nickel gallium phosphide (NiGaP) [F$\bar{4}$3m], cell parameters taken from NiAlP by PBEsol+DMFT => γ$_{el}$ 2.097 mJ/(mol K²)
intermetallic WIrNi$_{2}$ [I4/mmm] by PBEsol+DMFT => γ$_{el}$ 8.872 mJ/(mol K²)
Ti2VSnSe8 [P3m1], on the lattice of W2VSnSe8 by PBEsol+DMFT => γ$_{el}$ 20.04 mJ/(mol K²)
intermetallic Ru$_{3}$Rh$_{4}$Co [Amm2] by PBEsol+DMFT => γ$_{el}$ 38.680 mJ/(mol K²)
Al$_{2}$Pt$_{2}$CoCrTi$_{2}$ [Pmmm], uniaxial strain ∥ [100]: +0.75% by PBEsol+DMFT => γ$_{el}$ 14.536 mJ/(mol K²)
ordered Pd$_{2}$PtAl$_{0.5}$In$_{0.5}$ [I4/mmm] by PBEsol+DMFT => γ$_{el}$ 5.864 mJ/(mol K²)
vanadium molybdenum oxide (V$_{2}$MoO$_{6}$) [P4$_{2}$/mnm] by PBEsol+DMFT => γ$_{el}$ 25.641 mJ/(mol K²)
Ti$_{2}$MgO$_{4}$ spinel [Fd$\bar{3}$m], uniaxial strain ∥ [001]: +2% by PBEsol+DMFT => γ$_{el}$ 20.881 mJ/(mol K²)
niobium carbide (NbC) [Immm] by PBEsol+DMFT => γ$_{el}$ 1.810 mJ/(mol K²) [experimental value: NbC (Fm-3m): Sommerfeld coefficient = 2.84 mJ/(mol K²) (nearly stoichiometric, composition closest to 1:1)]
CuAl2-type iron digermanide (FeGe2), +2.4% (110) biaxial strain, out-of-plane dimension fixed by PBEsol+DMFT => γ$_{el}$ 36.84 mJ/(mol K²)
WMoO4 [Cmmm], -1.5% uniaxial strain along [001] by PBEsol+DMFT => γ$_{el}$ 4.656 mJ/(mol K²)
ordered Mo$_{0.5}$W$_{0.5}$Si$_{2}$ [P4/nmm] by PBEsol+DMFT => γ$_{el}$ 0.471 mJ/(mol K²)
nickel ditelluride (NiTe2) [Cmcm] by PBEsol+DMFT => γ$_{el}$ 5.544 mJ/(mol K²) [experimental value: NiTe2 (P-3m1): Sommerfeld coefficient = 5.7 mJ/(mol K²) (at low temperatures, from the heat capacity, on a single crystal)]
vanadium hafnium tantalum selenide (VHfTaSe$_{6}$) [R3] by PBEsol+DMFT => γ$_{el}$ 66.051 mJ/(mol K²)
Y2Pd4SnSi3 [Amm2], on the lattice of Y2Mn4SnSi3 by PBEsol+DMFT => γ$_{el}$ 12.87 mJ/(mol K²)
ordered Ti$_{0.5}$Hf$_{0.5}$S$_{0.5}$Se$_{1.5}$ [P3m1] by PBEsol+DMFT => γ$_{el}$ 0.438 mJ/(mol K²)
ruthenium aluminide (RuAl) [P4/mmm] by PBEsol+DMFT => γ$_{el}$ 4.586 mJ/(mol K²)
intermetallic HfFeAl$_{5}$ [P4/mmm], at 10 GPa by PBEsol+DMFT => γ$_{el}$ 7.406 mJ/(mol K²)
scandium copper oxide (Sc$_{2}$CuO$_{4}$) [I4/mmm] by PBEsol+DMFT => γ$_{el}$ 3.521 mJ/(mol K²)
nickel indium silicide (Ni$_{3}$InSi$_{2}$) [P6/mmm] by PBEsol+DMFT => γ$_{el}$ 3.894 mJ/(mol K²)
intermetallic Co$_{5}$Ni$_{2}$ [C2/m] by PBEsol+DMFT => γ$_{el}$ 109.55 mJ/(mol K²)
intermetallic TiBi [P4/nmm] by PBEsol+DMFT => γ$_{el}$ 3.976 mJ/(mol K²)
intermetallic Zr$_{4}$PdAg [Cmmm] by PBEsol+DMFT => γ$_{el}$ 5.304 mJ/(mol K²)
Nb$_{4}$SiC$_{2}$Sb [P$\bar{6}$m2] by PBEsol+DMFT => γ$_{el}$ 12.248 mJ/(mol K²)
intermetallic WRuIr$_{2}$ [Ama2] by PBEsol+DMFT => γ$_{el}$ 3.940 mJ/(mol K²)
L12 Pd$_{3}$V, +1% equibiaxial strain in (001) by PBEsol+DMFT => γ$_{el}$ 73.40 mJ/(mol K²)
intermetallic WPd$_{3}$Cu$_{2}$ [P4/mmm], (110) surface, t$_{film}$ = 5.9 Å by PBEsol+DMFT => γ$_{el}$ 7.938 mJ/(mol K²)
TaWV2C4 [C2/m] by PBEsol+DMFT => γ$_{el}$ 8.832 mJ/(mol K²)
intermetallic RuNi$_{2}$Pt$_{2}$Pd [P4/mmm], +2% (001) biaxial strain, out-of-plane dimension fixed by PBEsol+DMFT => γ$_{el}$ 37.452 mJ/(mol K²)
Al$_{2}$Ir$_{2}$FeMnNb$_{2}$ [P$\bar{4}$m2], +1.5% equibiaxial strain in (001) by PBEsol+DMFT => γ$_{el}$ 34.048 mJ/(mol K²)
platinum nickel aluminum silicide (Pt$_{4}$NiAl$_{2}$Si$_{3}$) [Amm2] by PBEsol+DMFT => γ$_{el}$ 7.16 mJ/(mol K²)
intermetallic Ir$_{3}$Ni$_{2}$ [R$\bar{3}$m] by PBEsol+DMFT => γ$_{el}$ 20.885 mJ/(mol K²)